* PbSnO3 in Fd-3m: PET-MAD-S 1.6 (machine-learned potential) V/N 15.0 Å3/atom; vs experiment: volume = 15.39 Å³/atom (diffraction)
* alpha-tin monosulfide in Pnma, No. 62, P = 1.5 GPa: r2SCAN meta-GGA V/N 24.3 Å3/atom; vs experiment: SnS (Pnma) at ambient pressure: volume = 24.19 Å³/atom (diffraction)
* Sn5Li2Cl12 in C2/m, No. 12: r²SCAN+rVV10 V/N 26.6 Å3/atom
* FeCaBa2Se6 in C2/m, No. 12: PET-OMat-S (machine-learned potential) V/N 28.7 Å3/atom
* BaCuZn2 in R3m: AM05 V/N 22.6 Å3/atom
* Ir2Rb3CsCl2Br10 in Pmm2, No. 25: PET-OMat-S (machine-learned potential) V/N 34.0 Å3/atom
* VPtS2Se2 in P3m1: DFT-LDA V/N 18.2 Å3/atom
* Sc2PdBaO6 in P6_3/mcm, No. 193: r²SCAN+rVV10 V/N 15.8 Å3/atom
* Al3YSrO7 in Cmm2, No. 35: r2SCAN meta-GGA V/N 12.9 Å3/atom
* Al2GeS in I-42d, No. 122, ε_biax = -1% in the (110) plane: r2SCAN meta-GGA V/N 21.6 Å3/atom
* CdPo in F-43m: HSE06+D3 V/N 36.4 Å3/atom; vs experiment: volume = 37.01 Å³/atom (diffraction)
* SbSeI (antimony selenoiodide) in Pnma, No. 62: PET-MAD-S 1.6+D3(BJ) (machine-learned potential) V/N 31.9 Å3/atom; vs experiment: volume = 31.15 Å³/atom (diffraction)
* RhMgSr4 in C2/c, No. 15: r2SCAN meta-GGA V/N 37.9 Å3/atom
* In3Al9Ru4 in P2/m, No. 10: DFT (PBEsol) V/N 18.1 Å3/atom
* NaLi2CeBi2 in P-3m1: r²SCAN+rVV10 V/N 25.2 Å3/atom
* Co7Ir in Fm-3m, No. 225: r2SCAN meta-GGA V/N 11.5 Å3/atom
* Mg2Si2As3P in C2, No. 5: r2SCAN meta-GGA V/N 22.7 Å3/atom
* InSnGaF6 in P3: rev-vdW-DF2 V/N 16.2 Å3/atom
* Ba2ZnNpO6 in Fm-3m: r²SCAN+U V/N 14.6 Å3/atom
* In2CuAu in P-6m2, No. 187: HISS V/N 19.4 Å3/atom
* TaTi5C4 in C2/m, No. 12: r2SCAN meta-GGA V/N 12.3 Å3/atom
* VTaSbTe6 in P1, No. 1: r²SCAN+rVV10 V/N 29.5 Å3/atom
* ScGdSi in I4/mmm, No. 139: SevenNet-l3i5 (machine-learned potential) V/N 23.2 Å3/atom
* MoP in P-6m2, +1% biaxial strain in the (11-20) plane: DFT (PBEsol) V/N 14.3 Å3/atom; vs experiment: unstrained MoP (P-6m2): volume = 14.35 Å³/atom (diffraction)
* ZnAu5Mg2 in Pbam, No. 55: r2SCAN meta-GGA V/N 16.9 Å3/atom
* GdNaI4 in P2/c, No. 13: r2SCAN meta-GGA V/N 41.9 Å3/atom
* Ga3Cu8Sc in P3m1, No. 156: r2SCAN meta-GGA V/N 13.3 Å3/atom
* Al2InBAs4 in P3m1, No. 156: TM V/N 21.6 Å3/atom
* Co2V2O7 (cobalt pyrovanadate) in P-1, No. 2: r2SCAN meta-GGA V/N 11.8 Å3/atom; vs experiment: Co2V2O7 (P21/c): volume = 11.71 Å³/atom (diffraction)
* Pt3Co4 in Imm2, No. 44: PET-OMat-S (machine-learned potential) V/N 13.1 Å3/atom
* Ag5La in P6/mmm, No. 191: r2SCAN meta-GGA V/N 21.2 Å3/atom
* BaMn3(PO4)3 in Imma: r²SCAN+U V/N 12.9 Å3/atom; vs experiment: volume = 12.76 Å³/atom (296 K, diffraction)